Co4PtGa5 (P4/mmm) | r²SCAN | distance to the convex hull 58 meV atom⁻¹ | E_coh 4.12 eV per atom | DOS at the Fermi level 0.33 per eV per atom | γ_band 7.8 mJ/(mol K²) | theoretical density 10.52 g/cm^3 | formation energy with SOC -0.238 eV per atom
rock-salt cadmium selenide (CdSe) | GGA-PBEsol | mean coefficient of linear thermal expansion at T = 300 K 20.80 ppm/°C | heat-capacity-weighted average of the mode Grüneisen parameters at 300 K 2.471 | heat capacity at 300 K under constant pressure 51.40 J/(mol K) | absolute entropy at 298.15 K 90.44 J/(mol K); vs observed: CdSe (P63mc): linear thermal expansion coefficient = 3.8 10⁻⁶/K (300 K), heat capacity = 49.4 J/(mol K) (298 K, experimental value quoted from handbooks); CdSe (hexagonal, P63mc): standard entropy = 83.3 J/(mol K) (298 K)
Ca1 La6 Se8 (Fm-3m) | r²SCAN+rVV10 | distance to the convex hull 21 meV atom⁻¹ | E_coh 5.57 eV per atom | DOS at the Fermi level 0.30 per eV per atom | γ_band 10.5 mJ/(mol K²) | theoretical density 5.64 g/cm^3
Mo1 N2 Nb1 (P-6m2) | PBEsol+DMFT | γ 5.408 mJ/(mol K²)
TaFeNi2 (I4/mmm) | PBEsol+DMFT | γ 40.76 mJ/(mol K²)
FeRh4Zn2Ga (P4/mmm) | r²SCAN | distance to the convex hull 12 meV atom⁻¹ | E_coh 4.55 eV per atom | DOS at the Fermi level 0.33 per eV per atom | γ_band 6.24 mJ/(mol K²) | theoretical density 10.42 g/cm^3
Ag4 Al2 Ca1 Mg1 (R-3m) | r²SCAN | distance to the convex hull 87 meV atom⁻¹ | E_coh 2.98 eV per atom | DOS at the Fermi level 0.34 per eV per atom | γ_band 6.32 mJ/(mol K²) | theoretical density 6.00 g/cm^3
Al1 Cu4 Pd5 (P4/mmm) | r²SCAN | distance to the convex hull 33 meV atom⁻¹ | E_coh 4.31 eV per atom | DOS at the Fermi level 0.25 per eV per atom | γ_band 5.8 mJ/(mol K²) | theoretical density 10.12 g/cm^3
vanadium diantimonide (VSb2) (Fddd) | r²SCAN | distance to the convex hull 148 meV atom⁻¹ | E_coh 3.30 eV per atom | DOS at the Fermi level 0.36 per eV per atom | γ_band 2.52 mJ/(mol K²) | theoretical density 7.82 g/cm^3 | formation energy with SOC -0.041 eV per atom
Cu3 Pt4 (R3) | r²SCAN | distance to the convex hull 38 meV atom⁻¹ | E_coh 5.05 eV per atom | DOS at the Fermi level 0.83 per eV per atom | γ_band 13.65 mJ/(mol K²) | theoretical density 16.65 g/cm^3 | formation energy with SOC -0.125 eV per atom
Hf1 Ir4 Zn2 Zr1 (P4/mmm) | r²SCAN | distance to the convex hull 0.0 meV atom⁻¹ | E_coh 6.20 eV per atom | DOS at the Fermi level 0.07 per eV per atom | γ_band 1.36 mJ/(mol K²) | theoretical density 15.63 g/cm^3 | formation energy with SOC -0.753 eV per atom
Au1 Nb3 Ta4 (Pmmm) | r²SCAN | distance to the convex hull 42 meV atom⁻¹ | E_coh 6.86 eV per atom | DOS at the Fermi level 0.85 per eV per atom | γ_band 16.08 mJ/(mol K²) | theoretical density 13.97 g/cm^3 | formation energy with SOC -0.053 eV per atom